* Au2Ba [P6/mmm]: r²SCAN cell volume per atom 28.4 Å³ per atom [observed: volume 27.44 Å³/atom (diffraction)]
* Ca2La2MgTi3O12 [P1]: r²SCAN cell volume per atom 11.7 Å³ per atom
* Ca2PPd6 [R-3m]: r²SCAN cell volume per atom 17.3 Å³ per atom
* Pt6SnTi [P4/mmm]: r²SCAN cell volume per atom 15.7 Å³ per atom
* Cs3Rb5S4 [Pm]: GGA-PBEsol cell volume per atom 36.2 Å³ per atom
* AlGeNi [F-43m], at 4 GPa: LDA cell volume per atom 13.6 Å³ per atom
* CrMn3Mo2 [R-3m], -0.5% biaxial strain in the (0001) plane: r²SCAN cell volume per atom 12.3 Å³ per atom
* MgZrN2 [I41/amd]: r²SCAN cell volume per atom 11.4 Å³ per atom
* KLa2Au4 [I4/mmm]: r²SCAN cell volume per atom 27.4 Å³ per atom
* C4Ge3Si [P-43m]: GGA-PBEsol cell volume per atom 11.5 Å³ per atom
* LaNaS2 [R-3m]: HSE cell volume per atom 25.6 Å³ per atom
* C14H12O8S4 [P-1], at 1.5 GPa: r²SCAN+D4 cell volume per atom 10.1 Å³ per atom [observed: C14H12O8S4 (P-1) at ambient pressure: volume 11.43 Å³/atom (100 K, diffraction)]